DFT results

When BaNiSn [Pnma, no. 62] is calculated with DFT (r2SCAN), the real part of the dielectric function at 633 nm is 1.1 and the ε2 at 633 nm is 9.8.
We ran DFT (r2SCAN) on Co₃RhIr₄ [Pmma, no. 51] and found that its calculated band gap with SOC is 0.00 eV.
We ran r2SCAN+rVV10 with HSE06 band edges on BaSnO₃(100) (Pm-3m) covered by SrO₂(001) (I4/mmm) and found that its ΔEv (SrO₂ relative to BaSnO₃) is 0.543 eV and its ΔEc (SrO₂ relative to BaSnO₃) is 2.66 eV.
We ran r2SCAN+rVV10 on the 121Sb Mössbauer parameters of Y₆Sb₂AsSe₃ [C2/m, no. 12] and found that its Sb isomer shift relative to InSb is 1.69 mm/s, its electric quadrupole interaction parameter eQV_zz for antimony is -0.76 mm/s, its zz component of the Sb electric-field-gradient tensor in its principal axis system is 1.73 ×10²¹ V/m² and its ηQ(Sb) is 0.47.
We ran DFT-PBEsol on HfZr₂MoN₄ [I4/mmm, no. 139] and found that its volume per atom is 11.2 A^3/atom.
We ran HSE06 with spin-orbit coupling where it matters, at 300 K on ZnBe₂Te₃ [Imm2, no. 44] and found that its density of states effective mass of holes calculated with the HSE06 hybrid functional is 0.43 mₑ.
We ran r2SCAN+rVV10 on Sr₂ZrTe₄ [Pbam, no. 55] and found that its volume per atom is 34.9 A^3/atom.
We ran DFT (r2SCAN) on InGa3O6 [P-1] and found that its single-crystal elastic constant C24 is 16.1 GPa, its single-crystal elastic constant C25 is 0.0 GPa, its single-crystal elastic constant C26 is 2.1 GPa, its single-crystal elastic constant C34 is -1.0 GPa, its single-crystal elastic constant C35 is -1.6 GPa and its single-crystal elastic constant C36 is 1.7 GPa.
We ran DFT (r2SCAN) on a neutral Cu interstitial in KCaCl3 [Cmcm] (30-atom cell) and found that its calculated widest band gap in the vicinity of the Fermi level is 4.167 eV and its calculated gap between the highest occupied and lowest unoccupied levels is 0.000 eV.
We ran DFT-PBEsol on Au₇AgSn₂Sb₂ [C2/m, no. 12] and found that its lattice constant a is 5.702 Å, its unit-cell parameter b is 5.705 Å and its cell parameter along the c axis is 16.55 Å.
When lanthanum calcium oxyborate [Cm, no. 8] is calculated with r2SCAN+D3, the heat of formation is -3.25 eV per atom.
We ran hybrid DFT (HSE06) on CaLaIrRuSn₂ [Pmm2, no. 25] and found that its N(E) within ~0.4 eV of EF is 0.441 states/eV per atom and its maximum zone-centre vibrational frequency of the computational cell is 213.2 cm⁻¹.
When O on As's site in MgAs2 [I4122] is calculated with r2SCAN with HSE06 band edges, the unpaired electron count at charge +1 is 0.00, the unpaired electron count at charge 0 is 1 and the unpaired electron count at charge -1 is 0.00.
We ran DFT (r2SCAN) on Dy3CuSiSe7 [P63] and found that its dimensionless Fröhlich coupling strength for electrons is 1.31, its polaron binding energy E_pol (electron) is 29 meV, its conduction-band polaron mass is 0.82 mₑ, its Fröhlich polaron coupling constant for holes is 1.57, its polaronic binding energy of a hole is 34 meV and its hole polaron effective mass is 1.1 mₑ.
In the lab, NbAu2 (P6/mmm) shows a volume of 16.69 Å³/atom (diffraction). When NbAu2 [P6/mmm] is calculated with PET-OMAD-S (machine-learned potential), the volume per atom is 16.8 A^3/atom.
We ran r2SCAN+rVV10 on C₁₆H₁₄O₂S [P-1, no. 2] and found that its E_hull is 176 meV atom⁻¹, its E_coh per atom is 5.11 eV per atom and its crystallographic density Dx is 1.42 g/cm3.
We ran DFT (r2SCAN) on PdAu3H [R-3m] and found that its net spin moment is 0.00 Bohr magnetons per atom.
We ran r2SCAN+rVV10 on C₆H₇BrN₂O₂ [Fdd2, no. 43] and found that its mh* (∥ b) is 4.5 mₑ, its hole effective mass along [100] is 6.4 mₑ and its hole effective mass along [001] is 10 mₑ.
When a neutral Al vacancy in Zr₄Al₃ [P6/mmm, no. 191] (aluminum chemical potential at its upper limit) is calculated with DFT (r2SCAN), the E_form is 3.12 eV.
When Sc4Pt7Ga6 [Im-3m] is calculated with DFT (r2SCAN), the real part of the dielectric function at 633 nm is 2.3 and the ε2 at 633 nm is 20.
We ran DFT (r2SCAN) on lead pyrophosphate [P-1, no. 2] and found that its heat of formation is -2.14 eV per atom.
We ran DFT (r2SCAN) on the inner-shell 2p electrons of Si atoms in tricalcium disilicate [P2₁/c, no. 14] (reference: silicon, in space group 227) and found that its binding energy EB (E_VBM = 0) is 99.11 eV, its core-level shift is 0.32 eV, its ΔBE (initial-state contribution) is -1.99 eV and its final-state part of the XPS binding energy shift is 2.31 eV.
When Na₆WN₄ [P6₃mc, no. 186] is calculated with DFT (r2SCAN), the mean atoms-in-molecules (AIM) charge on Na is 0.82 e, the mean atoms-in-molecules (AIM) charge on W is 2.21 e and the mean atoms-in-molecules (AIM) charge on N is -1.78 e.
When SrCu₅Ga₂ [Immm, no. 71] is calculated with DFT (r2SCAN), the width of the hyperbolic region is 0.00 eV and the mean imaginary dielectric constant ε₂ due to interband transitions at wavelengths of 800 to 2500 nm is 43.